{"compound": "In₂Se₃ (indium sesquiselenide)", "space_group": "C2/m", "method": "r²SCAN+rVV10 shifted to the HSE06 gap", "refractive index at 589 nm (at 51° from a)": 3.29, "refractive index at 589 nm (along b)": 3.36, "refractive index at 589 nm (at 31° from c)": 3.52}
{"compound": "Ni₄Au₂Si₇(001) slab", "space_group": "C2/m", "system": "Si-terminated, with Au beneath and, on the other side, Au-terminated, with Ni beneath", "method": "r2SCAN", "mean surface energy [J/m²]": 1.66, "mean tensile surface stress averaged over directions [N/m]": 1.1}
{"compound": "AgAlTeSe", "space_group": "I2₁2₁2₁", "system": "Mn dopant on an Al site", "method": "HSE06", "transition level above valence band (0/-1) [eV]": 0.46, "transition level below conduction band (0/-1) [eV]": 1.61}
{"compound": "Sr4Fe4O11", "space_group": "Cmmm", "system": "at 300 K", "method": "r²SCAN+U", "frequency below which heat is carried in 100 nm grains (50%) [cm-1]": 94, "frequency below which heat is carried in 100 nm grains (90%) [cm-1]": 357}
{"compound": "Zr₄MnFe₃", "space_group": "P4/mmm", "method": "r2SCAN", "magnetisation [T]": 0.42, "spin polarisation at Fermi level [%]": -36}
{"compound": "Ba₂FeSe₃", "space_group": "Pnma", "method": "r2SCAN", "mean field temperature [K]": 116, "Curie Weiss temperature [K]": -145}
{"compound": "TaNiAs₂", "space_group": "Pnma", "method": "r2SCAN", "field gradient Vzz (Ta) [×10²¹ V/m²]": -7.15, "field gradient's asymmetry (Ta)": 0.14, "quadrupole coupling size (Ta) [MHz]": 548, "highest NQR line (Ta) [MHz]": 117, "field gradient Vzz (Ni) [×10²¹ V/m²]": -2.87, "field gradient's asymmetry (Ni)": 0.31}
{"compound": "Ba₅Si₈O₂₁", "space_group": "C2/c", "method": "HSE06", "theoretical least direct gap [eV]": 6.36}
{"compound": "Ca₃Y₂ScSe₆", "space_group": "C2/m", "method": "r2SCAN", "plasma frequency [eV]": 3.86, "rms Fermi velocity [×10⁵ m/s]": 5.84, "resistivity times mean free path [×10⁻¹⁶ Ω m²]": 20.2, "lowest plasma frequency [eV]": 3.13, "highest plasma frequency [eV]": 4.24, "resistivity times mean free path along best axis [×10⁻¹⁶ Ω m²]": 17.1}
{"compound": "LaPdCu", "space_group": "P6̄m2", "method": "r2SCAN", "reflectance (450 nm) [%]": 51, "reflectance (550 nm) [%]": 50, "reflectance (633 nm) [%]": 43, "reflectance (650 nm) [%]": 43}
{"compound": "In₂NP", "space_group": "P3m1", "system": "(0001) plane strained biaxially by +1.5%", "method": "PBEsol", "remark": "without LO-TO splitting", "top optical phonon [cm⁻¹]": 523}
{"compound": "TiMnIrZn(110) slab", "space_group": "F4̄3m", "system": "6.3 Å thick film", "method": "LDA", "remark": "doubtful", "theoretical band gap [eV]": 0.00}
{"compound": "In₅AlP₄As₂", "space_group": "P3m1", "system": "(0001) plane strained biaxially by +1.6%", "method": "GFN1-xTB (tight binding)", "volume [Å³ per atom]": 26.4}
{"compound": "ZnHfN₂", "space_group": "I4̄2d", "method": "r2SCAN", "lowest optical phonon at the zone centre (negative if imaginary) [cm⁻¹]": 136.6, "mean electronic relative permittivity": 6.267, "long-wavelength refractive index (mean over directions)": 2.503, "birefringence (extraordinary less ordinary index)": 0.059}
{"compound": "C₂H₅NO₂", "space_group": "P1", "system": "at 4 GPa", "method": "CHGNet 0.3.0+D3(BJ) (machine-learned potential)", "volume [Å³ per atom]": 6.7, "observed": "C2H5NO2 (P1) at ambient pressure: volume = 7.79 Å³/atom (290 K, diffraction)"}
{"compound": "MgFe2O4", "space_group": "Fd-3m", "system": "(110) surface, ending in half a plane of O over half a plane of Fe, half a plane of O and MgFeO2", "method": "r²SCAN+U", "theoretical gap at face [eV]": 1.51}